Calculated properties

| formula | space group | case | experiment | functional | remark | result |
|---|---|---|---|---|---|---|
| Rh2In2Sn | P-3m1 | (10-10) surface, 3.8 Å film | - | PBEsol+DMFT | - | Sommerfeld coefficient 9.575 mJ/(mol K²) |
| rhombohedral Ba2SrZn2Ga2 | R-3m | - | - | r2SCAN+rVV10 | - | energy above the convex hull 24 meV atom⁻¹; crystal binding energy relative to isolated atoms 2.62 eV atom⁻¹; D(EF) 0.53 per eV per atom; bare electronic specific heat coefficient γ 8.75 mJ/(mol K²); density 4.67 g/cm3 |
| Ba2CaTeO6 | Fm-3m | - | - | r2SCAN | - | phonon entropy Sph(50 K) 23 J/(mol K); phonon entropy Sph(100 K) 75 J/(mol K); phonon entropy Sph(200 K) 168 J/(mol K); phonon entropy Sph(298 K) 242 J/(mol K); phonon entropy Sph(600 K) 396 J/(mol K); phonon entropy Sph(1000 K) 518 J/(mol K) |
| tetragonal V2Pt3Zn | P4/mmm | +0.75% uniaxial strain parallel to [001] | - | PBEsol+DMFT | - | Sommerfeld coefficient 11.736 mJ/(mol K²) |
| monoclinic ZrGa2Al3 | C2/c | - | - | r2SCAN | - | energy above the convex hull 86 meV atom⁻¹; crystal binding energy relative to isolated atoms 3.98 eV atom⁻¹; D(EF) 0.34 per eV per atom; bare electronic specific heat coefficient γ 4.74 mJ/(mol K²); density 5.09 g/cm3 |
| orthorhombic Sr2PdGa5 | Cmcm | - | - | r2SCAN | - | energy above the convex hull 84 meV atom⁻¹; crystal binding energy relative to isolated atoms 3.29 eV atom⁻¹; D(EF) 0.25 per eV per atom; bare electronic specific heat coefficient γ 4.64 mJ/(mol K²); density 6.01 g/cm3 |
| orthorhombic tantalum pentafluoride (TaF5) | Pnma | - | TaF5 (C2/m): heat capacity 130.46 J/(mol K) (298 K) | r2SCAN+rVV10 | - | constant-volume heat capacity at 50 K 36.0 J/(mol K); constant-volume heat capacity at 100 K 69.6 J/(mol K); constant-volume heat capacity at 200 K 103.2 J/(mol K); constant-volume heat capacity at 298 K 120.6 J/(mol K); constant-volume heat capacity at 600 K 140.4 J/(mol K); constant-volume heat capacity at 1000 K 145.8 J/(mol K) |
| CrCo2ZnN | P4/mmm | - | - | r2SCAN | - | energy above the convex hull 258 meV atom⁻¹; crystal binding energy relative to isolated atoms 3.95 eV atom⁻¹; D(EF) 0.46 per eV per atom; bare electronic specific heat coefficient γ 5.45 mJ/(mol K²); density 7.75 g/cm3 |
| trigonal Ag4ZnGa7 | P-3m1 | - | - | r2SCAN | - | energy above the convex hull 65 meV atom⁻¹; crystal binding energy relative to isolated atoms 2.69 eV atom⁻¹; D(EF) 0.29 per eV per atom; bare electronic specific heat coefficient γ 8.3 mJ/(mol K²); density 8.04 g/cm3 |
| NiAs-type cobalt arsenide (CoAs) | - | - | CoAs (Pnma): Sommerfeld coefficient 6.84 mJ/(mol K²) (from 4.5 to 7 K, from the heat capacity, on a single crystal); CoAs (orthorhombic, Pnma): density 8.22 g/cm³ (298 K) | r2SCAN | - | energy above the convex hull 43 meV atom⁻¹; crystal binding energy relative to isolated atoms 3.96 eV atom⁻¹; D(EF) 0.49 per eV per atom; bare electronic specific heat coefficient γ 2.32 mJ/(mol K²); density 8.21 g/cm3 |
| C15 TiCo2 | Fd-3m | - | - | PBEsol+DMFT | - | Sommerfeld coefficient 15.075 mJ/(mol K²) |
| Fe12As5 | R32 | - | - | r2SCAN | - | energy above the convex hull 72 meV atom⁻¹; crystal binding energy relative to isolated atoms 4.13 eV atom⁻¹; D(EF) 0.45 per eV per atom; bare electronic specific heat coefficient γ 18.0 mJ/(mol K²); density 7.84 g/cm3 |
| Au9In4 in which Pd and Al respectively replace 7 of 36 Au and 8 of 16 In atoms | - | - | - | r2SCAN | it fails the test of stability | relative volume of formation -4.23 %; ΔfH -0.334 eV/atom; E_hull (compound itself excluded from the hull) 0.026 eV/atom |
| Y2Zn16Ga | R3m | - | - | r2SCAN | - | energy above the convex hull 4 meV atom⁻¹; crystal binding energy relative to isolated atoms 2.10 eV atom⁻¹; D(EF) 0.18 per eV per atom; bare electronic specific heat coefficient γ 8.0 mJ/(mol K²); density 7.28 g/cm3 |
| trigonal NbHfSTe3 | P3m1 | - | - | PBEsol+DMFT | - | Sommerfeld coefficient 15.582 mJ/(mol K²) |
| tetragonal AgNiPdF6 | P42nm | - | - | r2SCAN+U | - | energy above the convex hull 72 meV atom⁻¹; D(EF) 0.18 per eV per atom; bare electronic specific heat coefficient γ 3.78 mJ/(mol K²); density 5.43 g/cm3 |